Calculated properties

[HSE06 hybrid DFT] Sr3Cu9Al2 [C2/m], Ni substituting for Cu (4-fold site), 1 in 18: density of states N(E) averaged over approximately EF ± 0.4 eV = 0.357 states/eV per atom
[r2SCAN meta-GGA] Sn₂Al₂PdIrY₃ [Amm2]: optical absorption per unit volume of a small spherical particle in water between 400 and 700 nm = 14 μm²/μm³, optical absorption per unit volume of a small spherical particle in water between 700 and 1350 nm = 6.1 μm²/μm³
[PET-OMat-S+D3(BJ) (machine-learned potential)] C10F8 [P21/c], at 1 GPa (remark: doubtful: it relaxed to a cell whose proportions differ from the given one's by over 8%): volume per atom = 11.9 Å³ per atom; vs measured: C10F8 (P21/c) at ambient pressure: volume 11.76 Å³/atom (100 K, diffraction)
[r²SCAN+rVV10] BaSrSiSe4 [P21/m]: elastic stiffness constant C44 = 19.6 GPa, elastic stiffness constant C55 = 25.3 GPa, elastic stiffness constant C66 = 7.1 GPa, elastic stiffness constant C15 = -16.4 GPa, elastic stiffness constant C25 = 1.4 GPa, elastic stiffness constant C35 = 7.5 GPa
[r²SCAN with spin–orbit coupling] SiSe [Cmc2₁], mobile electrons (remark: The undoped crystal's own electrons and holes change the coefficient by 10 μV/K or more up to 10¹⁸ per cm³ at 600 K and up to 10¹⁹ at 900 K, and the second set's often at heavier doping and lower temperature too. Those values hang on the gap, and on giving electrons and holes the same relaxation time. r2SCAN usually makes a gap too narrow. HSE06 gives these bands a gap of 1.01 eV): absolute Seebeck coefficient S(T = 300 K) at doping level N = 1e+18 cm⁻³ = -433 uV/K, absolute Seebeck coefficient S(T = 300 K) at doping level N = 1e+19 cm⁻³ = -242 uV/K, absolute Seebeck coefficient S(T = 300 K) at doping level N = 1e+20 cm⁻³ = -100 uV/K, absolute Seebeck coefficient S(T = 300 K) at doping level N = 1e+21 cm⁻³ = -28 uV/K
[r²SCAN+rVV10] SbS₂O₈ [P3̄m1]: ε1 at 633 nm = 4.9, imaginary part of the dielectric constant at a wavelength of 633 nm = 0.66
[rVV10] Ni₇Ge [Fm3̄m] (remark: doubtful: it includes the strain energy of another functional's geometry): ΔEf = -0.08 eV/atom
[r2SCAN meta-GGA] alpha-Al2O3 [R-3c], C on Al's site next to Hf on Al's site (remark: C_Al–Hf_Al(-4) can rearrange into a lower defect; C_Al–Hf_Al(-4) has rearranged away from the named sites; the host may rearrange around C_Al–Hf_Al(-4); C_Al–Hf_Al(-4) may not be converged; the host may rearrange around C_Al(-3)): association energy (C_Al′′′ + Hf_Al′ ⇌ (C_Al-Hf_Al)′′′′, > 0 is attractive) = 4.04 eV
[r2SCAN meta-GGA] (103̄)-oriented AlCu surface [P2₁/m], terminated by AlCu over AlCu: displacement of surface copper atoms away from the middle of the slab = -0.05 angstrom
[HISS] Ni₃CoGeSi₃ [R3]: density of states N(E) averaged over approximately EF ± 0.4 eV = 0.194 states/eV per atom
[r²SCAN with HSE06 band edges] CdMg₂O₃ [P3̄m1], Al replacing Mg (Al_Mg), at the chemical potential limit most favorable to the defect (remark: further charges may be stable): formation energy at the VBM for charge state +1 = -2.22 eV, formation energy at the VBM for charge state 0 = 1.40 eV
[DFT (PBEsol)] PdIrSi₂ [Pmc2₁] (remark: without LO-TO splitting): highest optical phonon frequency at Γ = 423 cm^-1
[DFT (PBEsol)] NiRuMo₂ [Pmmm]: ΔEf = 0.02 eV/atom
[r2SCAN meta-GGA] IrWTaTi [F4̄3m]: number of electrons in occupied 5d states per Ir atom = 7.8, DOS-weighted average of E − EF over occupied Ir 5d states = -4.04 eV
[r²SCAN+rVV10] F-43m AlAs(110) on I-42d CuInSe2(110), fit 2: interfacial work of separation = 0.64 J m-2, shortest interatomic distance across the interface = 2.33 angstrom, interfacial dipole shift = -0.06 eV
[r2SCAN meta-GGA] TiCu6Zn [C2/m]: lightness (L*) = 82, colour parameter a* = 0.00, b* = -2, chroma (C*ab) = 2
[r2SCAN meta-GGA] PuSb4O12 [Im-3], 121Sb Mössbauer spectrum: δIS (Sb, rel. to InSb) = 8.59 mm/s, Sb Mössbauer quadrupole coupling constant e²qQ = 2.40 mm/s, Sb-site Vzz = -5.47 ×10²¹ V/m², asymmetry parameter η of the Sb EFG tensor = 0.00
[HSE06 hybrid DFT] (100)-oriented SrTeF₆ surface [C2/m], 8.9 Å slab: calculated minimum direct band gap = 6.218 eV
[r2SCAN meta-GGA] Ir₂K₃H₉ [P6₃/mmc], iridium-193 Mössbauer spectra: chemical isomer shift of Ir relative to iridium metal = 0.47 mm/s
[r²SCAN+rVV10] RhSr₄ [Cmce]: ⟨V_Bader⟩(Sr) = 39.6 Å3, ⟨V_Bader⟩(Rh) = 60.8 Å3
[r2SCAN meta-GGA] Sn₃PS₄F₃ [R3]: powder SHG coefficient = 10.1 pm/V, maximum SHG coefficient d for parallel pump and harmonic polarizations = 11.7 pm/V, Miller's ratio = 0.268 pm/V
[DFT-LDA] Hf2CN [Pnnm]: volume per atom = 11.6 Å³ per atom
[rev-vdW-DF2] Ti₂Pt₂GeSn [R3m]: electron effective mass = 0.59 m_e
[DFT (PBEsol)] Ga₂Ba₃O₆ [I4/mmm], under 5 GPa pressure: hole effective mass (harmonic mean over directions) = 1.141 m_e
[r2SCAN meta-GGA] Ca2PtGe3 [P6/mmm]: Ge-site Vzz = -5.32 ×10²¹ V/m², absolute value of the nuclear quadrupole coupling constant of germanium = 25.2 MHz, highest nuclear quadrupole resonance frequency of germanium = 4.04 MHz
[r2SCAN meta-GGA] Ag3Ga8 [Pm-3m]: ħω_p (intraband, unscreened) = 6.46 eV, lowest plasmon excitation energy = 13.07 eV, −ε′/ε″ (633 nm) = 1.5, solar energy absorption of an opaque layer = 18 %, luminous transmittance T_lum for a 10 nm thin film = 17 %, mean imaginary part of the interband dielectric function from 800 to 2500 nm = 78
[r²SCAN+rVV10] PtBaSb [P6̄m2]: absolute value of the nuclear quadrupole coupling constant of antimony = 184 MHz, highest nuclear quadrupole resonance frequency of antimony = 55.3 MHz
[DFT (PBEsol)] alpha-Y2Si2O7 [P-1], +1% uniaxial strain along [001], other dimensions held: lowest ω_opt(Γ) (< 0 if imaginary) = 50.92 cm^-1, ⟨ε∞⟩ = 3.547, zero-frequency electronic refractive index (directional average) = 1.883; vs measured: unstrained Y2Si2O7 (phase not stated): refractive index 1.744 (at 589 nm, greatest principal value)
[r²SCAN+rVV10] MgO(100) deposited on Cu₂CdGeTe₄(001): interfacial work of separation = 0.413 J m-2, shortest interatomic distance across the interface = 2.04 angstrom, interface dipole potential step ΔV = -0.800 eV
[r2SCAN meta-GGA] CuLaTeS [P2₁/c]: static relative permittivity = 22.1
[r2SCAN meta-GGA] Ga₁₁In₁₇Ag [Cm]: first-neighbor distance r(Ga–Ga) = 2.64 angstrom, dNN(In–Ga) = 2.79 angstrom, dNN(Ag–Ga) = 2.81 angstrom, first-neighbor distance r(In–In) = 2.94 angstrom
[r2SCAN meta-GGA] Ni₄YB [P6/mmm]: volume per atom = 12.2 Å³ per atom